{"formula": "LaHg3Al", "sg": "I4mm", "case": "lattice fixed to that of LaZn3Al", "xc": "HSE", "remark": "without LO-TO splitting", "highest zone-center phonon frequency [cm-1]": 410}
{"formula": "CaAgSeCl", "sg": "R-3m", "case": "+1.5% biaxial strain in the (0001) plane", "xc": "HSE06+D3", "remark": "without LO-TO splitting", "highest zone-center phonon frequency [cm-1]": 251}
{"formula": "zirconium tungsten molybdate (ZrWMoO8)", "sg": "P3m1", "xc": "r2SCAN+rVV10", "remark": "has imaginary modes; without LO-TO splitting", "highest zone-center phonon frequency [cm-1]": 1039}
{"formula": "Al4N3P", "sg": "P3m1", "xc": "GGA-PBEsol", "remark": "without LO-TO splitting", "highest zone-center phonon frequency [cm-1]": 745}
{"formula": "honeycomb lithium iridate", "xc": "HSE", "remark": "without LO-TO splitting", "highest zone-center phonon frequency [cm-1]": 626, "measured": "highest zone-centre phonon = 640 cm⁻¹ (powder, micro-Raman)"}
{"formula": "MgLiCuSnSTe3", "sg": "P1", "xc": "SevenNet-0 (machine-learned potential)", "remark": "without LO-TO splitting", "highest zone-center phonon frequency [cm-1]": 352}
{"formula": "BC8 silicon", "case": "biaxially strained by +1.5% in the (110) plane, cell otherwise fixed", "xc": "SCC-DFTB (tight binding)", "remark": "without LO-TO splitting", "highest zone-center phonon frequency [cm-1]": 453, "measured": "unstrained Si (Fd-3m): highest zone-centre phonon = 521 cm⁻¹ (at room temperature, by Raman spectroscopy)"}
{"formula": "Y2SeF4", "sg": "R-3m", "xc": "r²SCAN", "remark": "without LO-TO splitting", "highest zone-center phonon frequency [cm-1]": 417}
{"formula": "Ag4CaAs2", "sg": "R-3m", "case": "lattice fixed to that of Ag4CaSb2", "xc": "PET-OMat-S (machine-learned potential)", "remark": "without LO-TO splitting", "highest zone-center phonon frequency [cm-1]": 138}
{"formula": "SrAcAlO4", "sg": "I4mm", "xc": "r²SCAN", "remark": "without LO-TO splitting", "highest zone-center phonon frequency [cm-1]": 614}
{"formula": "Au6CdAs", "sg": "Pmm2", "xc": "r²SCAN", "remark": "without LO-TO splitting", "highest zone-center phonon frequency [cm-1]": 140}
{"formula": "B3Al4P3As4", "sg": "R3m", "xc": "GGA-PBEsol", "remark": "without LO-TO splitting", "highest zone-center phonon frequency [cm-1]": 705}
{"formula": "V4Mo", "sg": "R-3m", "xc": "PET-OMAD-S (machine-learned potential)", "remark": "without LO-TO splitting", "highest zone-center phonon frequency [cm-1]": 255}
{"formula": "SnPb2CGe2", "sg": "I-4m2", "case": "under +1.8% shear between [001] and [110]", "xc": "HSE", "remark": "without LO-TO splitting", "highest zone-center phonon frequency [cm-1]": 434}
{"formula": "MnIrCu2", "sg": "I4/mmm", "xc": "GGA-PBEsol", "remark": "without LO-TO splitting", "highest zone-center phonon frequency [cm-1]": 255}
{"formula": "LaGaSe2", "sg": "Cm", "xc": "r2SCAN+rVV10", "remark": "without LO-TO splitting", "highest zone-center phonon frequency [cm-1]": 232}
{"formula": "Sr2MgAu", "sg": "P4/mmm", "xc": "PET-OMat-S (machine-learned potential)", "remark": "without LO-TO splitting", "highest zone-center phonon frequency [cm-1]": 156}
{"formula": "CGe2Si2", "sg": "Imm2", "xc": "GFN1-xTB (tight binding)", "remark": "without LO-TO splitting", "highest zone-center phonon frequency [cm-1]": 517}
{"formula": "CsTlIn2Cl4", "sg": "P2/m", "xc": "GGA-PBEsol", "remark": "without LO-TO splitting", "highest zone-center phonon frequency [cm-1]": 157}
{"formula": "Gd2Ag2In", "sg": "P4/mbm", "xc": "HSE", "remark": "without LO-TO splitting", "highest zone-center phonon frequency [cm-1]": 159}
{"formula": "nitronium hexafluoroarsenate ((NO2)AsF6)", "sg": "C2/m", "xc": "r2SCAN+rVV10", "remark": "has imaginary modes; without LO-TO splitting", "highest zone-center phonon frequency [cm-1]": 2446}
{"formula": "Ta2CrRu", "sg": "P4/mmm", "xc": "GGA-PBEsol", "remark": "without LO-TO splitting", "highest zone-center phonon frequency [cm-1]": 291}
{"formula": "Ir4Cu3", "sg": "R3", "case": "at p = 10 GPa", "xc": "CHGNet 0.3.0 (machine-learned potential)", "remark": "without LO-TO splitting", "highest zone-center phonon frequency [cm-1]": 203}
{"formula": "In2Ga3AsBi4", "sg": "R3m", "xc": "PET-OMat-S+D3(BJ) (machine-learned potential)", "remark": "without LO-TO splitting", "highest zone-center phonon frequency [cm-1]": 229}